Computed values

According to r²SCAN+rVV10, cubic BN(100)/Li3NbO4(100) has a separation work of 1.90 J/m², a shortest film–substrate distance of 1.40 Å and an interface dipole barrier of 1.56 eV.

At the r²SCAN level, BaMgPt2Sn [I-4m2] shows a wavelength of the dip in reflectivity of 480 nm and a dip reflectance of 38 %.

According to r²SCAN+rVV10, amorphous Si79Ca21 oxynitride with 32% N (remark: a learned potential made the glass) has a Cahill-Pohl minimum thermal conductivity at 300 K of 1.2 W/(m·K), a high-temperature amorphous limit of thermal conductivity (Cahill–Pohl) of 1.5 W/(m·K), a longitudinal acoustic (LA) sound velocity vLA of 6.96 km s⁻¹ and a transverse speed of sound of 3.99 km s⁻¹.

According to r²SCAN, a (100) film of Ca2Pd2Cu (about 7 Å thick (on the ordered crystal's own axes), with Mg for the outermost Ca) has an electronic density of states near the Fermi level (within about 0.2 eV) of 0.389 states/eV per atom.

According to r²SCAN+U, MnFe(PO4)2 [P21/m, No. 11] has a compression modulus of 61 GPa.

At the r²SCAN level, BiReO4(OH)2 [P1, No. 1] shows a CBM effective mass of 1.60 m0.

According to r²SCAN+D3(BJ)-ATM, Na2SnF6 [P-31m, No. 162] has a CBM effective mass of 0.66 m0.

According to PET-OMat-S (machine-learned potential), Mg3ZnCd [Imm2] has a lowest optical-branch frequency at the BZ center (negative for an imaginary mode) of 36.31 1/cm.

According to r²SCAN + SOC, electrons in the conduction band of Y4N2Te2Se [C2/m, No. 12] (remark: The undoped crystal's own electrons and holes change the coefficient by 10 μV/K or more up to 10¹⁸ per cm³ at 600 K and up to 10¹⁹ at 900 K, and the second set's often at heavier doping and lower temperature too. Those values hang on the gap, and on giving electrons and holes the same relaxation time. r2SCAN usually makes a gap too narrow. HSE06 gives these bands a gap of 1.05 eV) has a S at carrier concentration 1e+18 cm⁻³ and T = 300 K of -515 uV/K, a S at carrier concentration 1e+19 cm⁻³ and T = 300 K of -322 uV/K, a S at carrier concentration 1e+20 cm⁻³ and T = 300 K of -163 uV/K and a S at carrier concentration 1e+21 cm⁻³ and T = 300 K of -29 uV/K.

According to r²SCAN+U+rVV10, AgVNO5 [P-1, No. 2] has a crystal density of 4.30 g cm⁻³ and a formation energy with respect to competing phases of 30 meV atom⁻¹.

At the r²SCAN+rVV10 level, KErS2(10-14)/Te2SO7(110) shows a separation work of 0.71 J/m², a shortest film–substrate distance of 2.21 Å and an interface dipole barrier of -0.91 eV.

According to r²SCAN, Hf2TaC3 [Pnma, No. 62] has a ρλ along the worst axis of 16.1 ×10⁻¹⁶ Ω m².

At the r²SCAN level, ZrTiRu [Imma, No. 74] shows an average partial charge on zirconium by Bader partitioning of 1.23 e, an average partial charge on titanium by Bader partitioning of 0.75 e and an average partial charge on ruthenium by Bader partitioning of -1.98 e.

At the r²SCAN level, SnB4O7 (100) [Pmn21, No. 31] (outermost layer a half layer of SnO, subsurface B) shows a bulk CBM minus lowest unoccupied surface-state energy of 0.42 eV and a tensile surface stress τ averaged over in-plane directions of -1.3 N/m.

According to r²SCAN+rVV10, Ba5Sb3Br [P63/mcm, No. 193] (species: Al, start: crystal) has an energy liberated by reaction with solid Al of 0.00 eV per Al atom and a weight gain in the first step of aluminum uptake of 0.0 %.

At the r²SCAN level, TaCr2 [Fd-3m] shows a ΔEf of 0.06 eV/atom. When it is measured, the formation enthalpy is -27 kJ/mol (cubic, 298 K).

At the r²SCAN level, CuInZrSe3 [P21/m, No. 11] shows a Cu–Se nearest-neighbor distance of 2.42 Å, a Zr–Se nearest-neighbor distance of 2.63 Å and an In–Se nearest-neighbor distance of 3.23 Å.

According to r²SCAN, Nb2InB [P63/mmc, No. 194] has a magnetic moment of 0.00 μB/atom.

At the r²SCAN + SOC level, holes in Ag2BeGeSe4 [I-4, No. 82] (remark: The undoped crystal's own electrons and holes change the coefficient by 10 μV/K or more up to 10¹⁸ per cm³ at 900 K, and the second set's often at heavier doping and lower temperature too. Those values hang on the gap, and on giving electrons and holes the same relaxation time. r2SCAN usually makes a gap too narrow. HSE06 gives these bands a gap of 1.63 eV) shows a maximum PF/τ at 300 K of 22 ×10¹⁰ W/(m K² s), a maximum PF/τ at 600 K of 44 ×10¹⁰ W/(m K² s) and a maximum PF/τ at 900 K of 55 ×10¹⁰ W/(m K² s).

At the HSE06 + SOC level, holes in SnGe3Te4 [R3m, No. 160] shows a maximum PF/τ at 300 K of 11 ×10¹⁰ W/(m K² s), a maximum PF/τ at 600 K of 35 ×10¹⁰ W/(m K² s) and a maximum PF/τ at 900 K of 57 ×10¹⁰ W/(m K² s).

According to r²SCAN+rVV10 with HSE06 band edges, interstitial In in zinc-blende InSb [F-43m] has a transition level ε(1+/0) measured from the VBM of 0.36 eV and a donor ionization energy (1+/0) of 0.00 eV.

According to Boltzmann equation in PET-MAD, on a structure that the potential relaxed and DFT didn't, TlCdSbS3 [Pmn21, No. 31] (temperature: 300) has a directionally averaged lattice contribution to the thermal conductivity at 300 K (MLFF + BTE) of 0.44 W/(m·K), a lattice contribution to the thermal conductivity at 300 K, maximum over all directions (Boltzmann transport, machine-learnt potential) of 0.55 W/(m·K), a smallest eigenvalue of κ_lat (ML potential, phonon BTE, T = 300 K) of 0.32 W/(m·K), a ratio of κL along the most conductive direction to that along the least conductive at 300 K (Boltzmann transport, ML interatomic potential) of 1.69, an average isotopically pure lattice thermal conductivity at 300 K (BTE, machine-learning potential) of 0.44 W/(m·K) and a mean ratio of phonon linewidth to phonon frequency at 300 K from the Boltzmann equation with MLIP force constants of 5.22 %.

According to r²SCAN+rVV10, Dy9S8F11 [C2/m, No. 12] has a shear modulus G of 65 GPa and a Young's modulus (Y) of 165 GPa.

At the rVV10 level, TaSe2 [R-3m, No. 166] (-2.25% strain applied along the [11-20] axis) shows a lowest optical-branch frequency at the BZ center (negative for an imaginary mode) of 138.8 1/cm.

At the GGA-PBEsol level, Pd5Te [Cmmm, No. 65] shows a ΔEf of -0.19 eV/atom.

According to r²SCAN, Mg2ZnIn [Pmmm, No. 47] has a magnitude of the Zn quadrupole coupling constant of 2.10 MHz, a Zn NQR frequency ν_NQR (highest line) of 0.580 MHz, an EFG tensor eigenvalue Vzz for In of -2.92 ×10²¹ V/m², a η of the EFG at In of 0.54, a magnitude of the In quadrupole coupling constant of 54.5 MHz and an In NQR frequency ν_NQR (highest line) of 8.87 MHz.

According to r²SCAN+rVV10, TaO2(100)/hexagonal ZnS(0001)A [4H polytype] has a shortest film–substrate distance of 1.97 Å and an interface dipole barrier of 0.08 eV.

According to r²SCAN with HSE06 band edges, H_i in CdAl4As4Se [R3m, No. 160] (at the chemical potential limit most favorable to the defect) has a charge-state +1 formation energy (EF at the VB maximum) of 0.70 eV, a charge-state 0 formation energy (EF at the VB maximum) of 2.76 eV and a charge-state -1 formation energy (EF at the VB maximum) of 2.96 eV.

According to PET-OMat-S (machine-learned potential), Pd2AgSb [P4/mmm] (remark: doubtful: it relaxed to a cell whose proportions differ from the given one's by over 8%) has a compression modulus of 117 GPa.

According to r²SCAN+rVV10 shifted to the HSE06 gap, C12H17N4O6P [Pmn21] has an index of refraction for a-polarized light (589 nm) of 1.74, a refractive index at 589 nm for light polarized along b of 1.70 and a c-axis refractive index at 589 nm of 1.82.

At the revTPSS level, MnB4 [P21/c, No. 14] shows a V/N of 7.1 Å3/atom. Experiment gives MnB4 (C2/m) a volume of 7.33 Å³/atom (diffraction).

According to r²SCAN, K4TlY3O8 [R-3m, No. 166] has a calculated bandgap energy of 2.16 eV.